First-principles data

Q: What does DFT-PBEsol give for reidite (ZrSiO4) (I41/a) (remark: without LO-TO splitting)?
A: The highest-frequency Γ mode without LO–TO splitting is 875 cm^-1.
Experimentally, ZrSiO4 (I41/a) has a highest zone-centre phonon of 887 cm⁻¹ (298 K, Raman).

Q: What does DFT-PBEsol give for hexagonal BaLiAs (P-6m2, no. 187) (0.5 GPa)?
A: The calculated direct band gap is 0.486 eV.

Q: What does MS2 give for ceria (CeO2)?
A: The hole conductivity effective mass (directional harmonic mean) is 1.401 m0.

Task: estimate the r2SCAN+U result for orthorhombic AlFeLa2O6 (Cmmm, no. 65).
Answer: crystallographic density Dx 6.61 g/cm³ and energy relative to the most stable decomposition products 44 meV/atom

Q: What does r2SCANh give for trigonal Cd2BaP2 (P-3m1, no. 164)?
A: The calculated direct band gap is 1.854 eV.
In the lab, it shows a band gap of 1.46 eV (powder, photoluminescence).

Task: estimate the DFT-PBE result for monoclinic ZrK2Se3 (C2/c, no. 15).
Answer: crystallographic density Dx 3.37 g/cm³ and cohesive energy (E_coh) 4.00 eV/atom

Task: estimate the r2SCAN+rVV10 result for orthorhombic CuSO4 (Cmcm, no. 63).
Answer: crystallographic density Dx 4.08 g/cm³, energy relative to the most stable decomposition products 14 meV/atom and cohesive energy (E_coh) 4.35 eV/atom
Measurements on CuSO4 (Pnma) find a cohesive energy of 2385.2 kJ/mol (298.15 K, atomisation enthalpy at 298 K). Measurements on CuSO4 (chalcocyanite, Pnma) find a density of 3.902 g/cm³ (synthetic, from X-ray cell).

Q: What does r2SCAN+U fit to orders, mean field give for orthorhombic Fe2Ba2O5 (Pmma, no. 51) (transition: Néel)?
A: The mean-field Néel temperature T_N from energy mapping is 1061 K.

Q: What does DFT-r2SCAN give for orthorhombic Zn2Yb (Imma, no. 74)?
A: The crystallographic density Dx is 8.58 g/cm³, the energy relative to the most stable decomposition products is -43 meV/atom, the cohesive energy (E_coh) is 2.04 eV/atom and the Fermi-level density of states is 0.86 per eV per atom.

Task: estimate the DFT-r2SCAN result for MnCu4Sn (F-43m).
Answer: crystallographic density Dx 8.56 g/cm³, energy relative to the most stable decomposition products 5 meV/atom, cohesive energy (E_coh) 3.72 eV/atom and Fermi-level density of states 0.15 per eV per atom

Q: What does DFT-PBE give for tetragonal CuKO (I4/mmm, no. 139)?
A: The V/N is 20 Å³ per atom.
Measurements on it find a volume of 19.82 Å³/atom (diffraction).

Task: estimate the r2SCAN+rVV10 result for monoclinic Sn3Hg3Rb4F18 (C2/m, no. 12).
Answer: crystallographic density Dx 5.77 g/cm³, energy relative to the most stable decomposition products 4 meV/atom and cohesive energy (E_coh) 3.79 eV/atom